Computed values

When gamma-glycine (C2H5NO2) (space group No. 144) (under an applied pressure of 2 GPa) is calculated with r2SCAN+D3(BJ), the volume is 7.1 Å³ per atom. Experiment gives C2H5NO2 (P31) at ambient pressure a volume of 7.84 Å³/atom (295 K, diffraction). When PtIn3Ga (space group No. 12) is calculated with DFT-r2SCAN, the volume is 22.6 Å³ per atom. When Lu2PdAg (space group No. 123) is calculated with BEEF-vdW, the volume is 22.0 Å³ per atom. When PdMg (space group No. 166) is calculated with DFT-PBEsol, the volume is 15.5 Å³ per atom. Experiment gives PdMg (Pm-3m) a volume of 15.78 Å³/atom (diffraction). When Nb2BiO6 (space group No. 12) is calculated with MACE-MPA-0 (machine-learned potential), the volume is 14.7 Å³ per atom. We ran DFT-r2SCAN on ordered Cr2In0.5Ga0.5C (space group No. 187) and found that its volume is 12.7 Å³ per atom. When Cu6Ga (space group R-3m) is calculated with DFT-PBEsol, the volume is 11.8 Å³ per atom. We ran SevenNet-l3i5 (machine-learned potential) on Ba2Al3Ag (space group R-3m) and found that its volume is 26.9 Å³ per atom. We ran DFT-PBEsol on InGaZnO4 (space group No. 160) (uniaxial [0001] strain of +2%) and found that its volume is 11.8 Å³ per atom. When Na4PaU3N8 (space group No. 166) is calculated with DFT-r2SCAN, the volume is 15.2 Å³ per atom. We ran CAM-B3LYP on PbSnSSe (space group No. 160) (remark: doubtful: it relaxed to a cell whose proportions differ from the given one's by over 8%) and found that its volume is 29.6 Å³ per atom. When Cu2CrS4 (space group I-42m) is calculated with r2SCAN+rVV10, the volume is 19.3 Å³ per atom. We ran PET-OMAD-S+D3(BJ) (machine-learned potential) on 3R-MoSe2 (space group R3m) (+0.75% uniaxial strain along [11-20]) and found that its volume is 18.7 Å³ per atom. When TlLa3Mo6O24 (space group No. 1) is calculated with r2SCANh, the volume is 14.8 Å³ per atom. When Ti3GaN (space group No. 127) is calculated with DFT-r2SCAN, the volume is 13.7 Å³ per atom. We ran HSEsol on YNiGe3 (space group Cmmm) and found that its volume is 17.3 Å³ per atom. When Sm2Zr3Ge4 (space group No. 14) is calculated with DFT-r2SCAN, the volume is 21.4 Å³ per atom. We ran DFT-r2SCAN on Co3N (space group P6322) and found that its volume is 9.7 Å³ per atom. We ran DFT-r2SCAN on ordered MnCo2Ge0.25Si0.75 (space group No. 166) and found that its volume is 11.0 Å³ per atom. When TaAg6Sb (space group No. 123) is calculated with DFT-PBEsol, the volume is 17.8 Å³ per atom. When BaMgAg2Au3 (space group C2) is calculated with DFT-HSE06, the volume is 21.7 Å³ per atom. When Tl2BaSe2 (space group No. 166) is calculated with r2SCAN+rVV10, the volume is 33.3 Å³ per atom. We ran DFT-r2SCAN on KAsHf2O6 (space group No. 38) (under an applied pressure of 6 GPa) and found that its volume is 13.3 Å³ per atom. When BaMg9Pd3 (space group No. 12) is calculated with DFT-r2SCAN, the volume is 21.4 Å³ per atom. We ran DFT-r2SCAN on AmAt2·2H2O (space group C2/c) and found that its volume is 18.2 Å³ per atom. When Tl2TaCl4F2 (space group No. 12) is calculated with r2SCAN+rVV10, the volume is 24.0 Å³ per atom. We ran DFT-PBEsol on In2BP3 (space group No. 119) (under biaxial strain of -2.4% in the (001) plane) and found that its volume is 19.5 Å³ per atom. We ran DFT-r2SCAN on Y5S7 (space group No. 12) and found that its volume is 22.9 Å³ per atom. We ran DFT-r2SCAN on LiTaTeO6 (space group No. 163) and found that its volume is 10.5 Å³ per atom. We ran DFT-r2SCAN on Ba4GdSbO8 (space group No. 65) and found that its volume is 17.3 Å³ per atom. We ran PET-OMAD-S (machine-learned potential) on CdLaPd (space group No. 189) and found that its volume is 23.0 Å³ per atom. We ran DFT-r2SCAN on Li3Mn2PuS6 (space group C2/m) and found that its volume is 18.0 Å³ per atom.